orthorhombic B₂SO₆ (Ibam); DFT (r2SCAN); lattice vibrational entropy at 50 K 4.5 J/(mol K); lattice vibrational entropy at 100 K 18.9 J/(mol K); lattice vibrational entropy at 200 K 58.5 J/(mol K); lattice vibrational entropy at 298 K 98.1 J/(mol K); lattice vibrational entropy at 600 K 204.3 J/(mol K); lattice vibrational entropy at 1000 K 303.3 J/(mol K)
Na2CuGaO4 (P2/m), element: Ga; r2SCAN+U, harmonic; ratio of upper to lower edge of the lowest phonon band gap (r2SCAN+U, 1 if no gap) 1; E_ZPE (r²SCAN+U) 61.1 meV per atom; vibrational contribution to the entropy at T = 298 K from r2SCAN with a Hubbard U correction 161.6 J/(mol K); phonon band centre of Ga (r2SCAN with a Hubbard U correction) 217 cm-1; ⟨F⟩_Ga (r2SCAN+U) 270 N/m; one-dimensional root-mean-square displacement of gallium at 0 K from r2SCAN+U 0.04 Å
MgNi2Cu (I4/mmm); DFT (r2SCAN); energy above hull (E_hull) 122 meV per atom; E_coh 3.73 eV/atom; density of states at the Fermi energy 0.56 per eV per atom; band value of the electronic specific heat coefficient 5.32 mJ/(mol K²); density 7.08 g cm⁻³
rhombohedral yttrium molybdenum fluoride YMoF₆ (R3̄); harmonic phonons (r2SCAN+U, with PBEsol+U's Born charges); ratio of upper to lower edge of the lowest phonon band gap (r2SCAN+U, 1 if no gap) 1.39; E_ZPE (r²SCAN+U) 47.7 meV per atom; vibrational contribution to the entropy at T = 298 K from r2SCAN with a Hubbard U correction 219.2 J/(mol K); phonon heat capacity at 298 K in the harmonic approximation (r2SCAN+U) 170.4 J/(mol K)
Zr3PtNiCuAl3 (P-6); PBEsol+DMFT; linear specific heat coefficient γ 8.856 mJ/(mol K²)
tetragonal Mg₂ZrRh intermetallic (P4mm); DFT (r2SCAN); energy above hull (E_hull) 57 meV per atom; E_coh 4.02 eV/atom; density of states at the Fermi energy 0.62 per eV per atom; band value of the electronic specific heat coefficient 5.88 mJ/(mol K²); density 5.16 g cm⁻³
hexagonal CrBe₂ intermetallic (P6₃/mmc); DFT (r2SCAN); lattice vibrational entropy at 50 K 0.6 J/(mol K); lattice vibrational entropy at 100 K 4.8 J/(mol K); lattice vibrational entropy at 200 K 21.0 J/(mol K); lattice vibrational entropy at 298 K 38.4 J/(mol K); lattice vibrational entropy at 600 K 80.7 J/(mol K); lattice vibrational entropy at 1000 K 116.7 J/(mol K)
tetragonal barium nickel phosphide BaNi₂P₂ (I4/mmm), +3.6% biaxial strain in the (001) plane; PBEsol+DMFT; linear specific heat coefficient γ 9.025 mJ/(mol K²)
cubic yttrium iridium boride YIr₃B (Pm3̄m); DFT (r2SCAN); energy above hull (E_hull) 39 meV per atom; E_coh 7.03 eV/atom; density of states at the Fermi energy 0.47 per eV per atom; band value of the electronic specific heat coefficient 5.50 mJ/(mol K²); density 15.17 g cm⁻³; SOC-corrected formation energy -0.656 eV/atom
SrIrO3 (Cmcm); DFT (r2SCAN); energy above hull (E_hull) 0.0 meV per atom; E_coh 5.33 eV/atom; density of states at the Fermi energy 0.27 per eV per atom; band value of the electronic specific heat coefficient 3.25 mJ/(mol K²); density 8.86 g cm⁻³; SOC-corrected formation energy -1.866 eV/atom; vs expt.: SrIrO3 (C2/c): Sommerfeld coefficient = 7 mJ/(mol K²) (roughly, from the heat capacity, on a polycrystal)
Ta2MnRu (Fm-3m); PBEsol+DMFT; linear specific heat coefficient γ 12.920 mJ/(mol K²)
SrCaPd2Al4 (Amm2); DFT (r2SCAN); energy above hull (E_hull) 12 meV per atom; E_coh 3.98 eV/atom; density of states at the Fermi energy 0.41 per eV per atom; band value of the electronic specific heat coefficient 7.76 mJ/(mol K²); density 4.36 g cm⁻³
melt-quenched amorphous Te₀.₆₂As₀.₂₅Ge₀.₀₇Sb₀.₀₆; r2SCAN+rVV10 (remark: a learned potential made the glass); phonon entropy at 300 K 5.71 k_B per atom; ZPE 20.0 meV per atom
trigonal lithium silver vanadium fluoride LiAgVF₆ (P312), on the lattice of NaLiVF6; PBEsol+DMFT; linear specific heat coefficient γ 48.231 mJ/(mol K²)
tetragonal barium yttrium palladium antimonide Ba₂YPd₃Sb₄ (P4̄m2); r2SCAN+rVV10; energy above hull (E_hull) 77 meV per atom; E_coh 4.31 eV/atom; density of states at the Fermi energy 0.35 per eV per atom; band value of the electronic specific heat coefficient 8.3 mJ/(mol K²); density 7.40 g cm⁻³; SOC-corrected formation energy -0.976 eV/atom
orthorhombic nickel iridium selenide NiIr₂Se₅ (Cmcm); r2SCAN+rVV10; energy above hull (E_hull) 120 meV per atom; E_coh 4.48 eV/atom; density of states at the Fermi energy 0.48 per eV per atom; band value of the electronic specific heat coefficient 8.96 mJ/(mol K²); density 8.32 g cm⁻³; SOC-corrected formation energy -0.279 eV/atom